Sc3P(100) slab (Pnma), terminated by a half layer of Sc over P by DFT-r2SCAN -> vacuum work function 3.3 eV
BaMg5Tl2(011) slab (Immm) by DFT-r2SCAN -> vacuum work function 2.6 eV
VRu3(0001) slab (P63/mmc), 8.4 Å thick by DFT-PBEsol -> vacuum work function 4.7 eV
inverse Heusler Fe2CoGa(100) slab, terminated by a half layer of FeGa over FeCo by DFT-r2SCAN -> vacuum work function 4.2 eV
Fe6Ga(10-14) slab (R-3m) by DFT-r2SCAN -> vacuum work function 4.1 eV
V2MoRu(111) slab (Fm-3m) by r2SCAN+rVV10 -> vacuum work function 3.9 eV
HgCdTeSe(0001) slab (R3m), terminated by a half layer of Hg over Se by r2SCAN+rVV10 -> vacuum work function 5.2 eV
Cs2Au (I4/mmm), (105) surface by r2SCAN+rVV10 -> vacuum work function 1.9 eV
La2O(110) slab (P4/mmm), 5.1 Å thick by BLYP -> vacuum work function 1.2 eV
Bi5Ir2O12(10-1) slab (C2/m), terminated by 2 O over Bi by DFT-r2SCAN -> vacuum work function 4.2 eV
Y3Cu2Ga9(130) slab (Immm) by DFT-r2SCAN -> vacuum work function 4.1 eV
Li(O2)4(01-12) slab (R-3m), terminated by a half layer of O over a half layer of O and 2 O by DFT-r2SCAN -> vacuum work function 5.2 eV
V3W6Mo2(510) slab (C2/m) by DFT-r2SCAN -> vacuum work function 4.2 eV
LaPdGa(101) slab (Pnma), terminated by La over Pd, La and Ga by DFT-r2SCAN -> vacuum work function 2.6 eV
Mg2Ga(10-11) slab (P-62c), terminated by Mg over Ga by DFT-r2SCAN -> vacuum work function 3.8 eV
Ni2P (P-62m), (0001) surface, ending in Ni3P2 over Ni3P by DFT-r2SCAN -> vacuum work function 5.2 eV
Sr2Rh4GaSb3 (P-4m2), (001) surface, ending in Sb over 2 Rh by DFT-r2SCAN -> vacuum work function 4.3 eV
WPt3 (Pmmn), (001) surface by DFT-r2SCAN -> vacuum work function 5.3 eV
TiPd6In(001) slab (P4/mmm), terminated by 2 Pd over TiPd by DFT-r2SCAN -> vacuum work function 4.6 eV
Ti2CS(10-11) slab (P63/mmc), terminated by S over Ti and C by DFT-r2SCAN -> vacuum work function 4.2 eV
LaNi3Cu2 (P6/mmm), (20-21) surface, no spin by DFT-r2SCAN -> vacuum work function 3.8 eV
hcp Co (P63/mmc), (0001) surface, ending in Co over Co by DFT-r2SCAN -> vacuum work function 5.0 eV; vs experiment: work function = 5.1 eV (hcp, (0001) face, 300 K, photoemission)
Hf3TiSi4(001) slab (Pm), terminated by Hf over Si by DFT-r2SCAN -> vacuum work function 2.8 eV
CaFe2Si2(001) slab (I4/mmm), terminated by Ca over Si by DFT-r2SCAN -> vacuum work function 2.7 eV
DyTaB4 (P6/mmm), (10-12) surface by DFT-r2SCAN -> vacuum work function 3.7 eV
MgIr2O6 (P42/mnm), (001) surface, 9.3 Å film by DFT-HSE06 -> vacuum work function 6.4 eV
Fe7Ni5(201) slab (Cmmm) by DFT-r2SCAN -> vacuum work function 4.9 eV
LaMgPd(0001) slab (P-62m), terminated by La3Pd over Mg3Pd2 by DFT-r2SCAN -> vacuum work function 2.8 eV
ThRhGa(11-21) slab (P-62m), terminated by 2 Rh over 2 Th by DFT-r2SCAN -> vacuum work function 3.4 eV
Pd2Al (Pnma), (001) surface, ending in Pd over Al by DFT-r2SCAN -> vacuum work function 4.5 eV
Fe2RhAl2(110) slab (I4/mmm) by DFT-r2SCAN -> vacuum work function 4.8 eV
Bi2Cu2O2TeSe (P4mm), (101) surface, ending in Te over O by DFT-r2SCAN -> vacuum work function 4.4 eV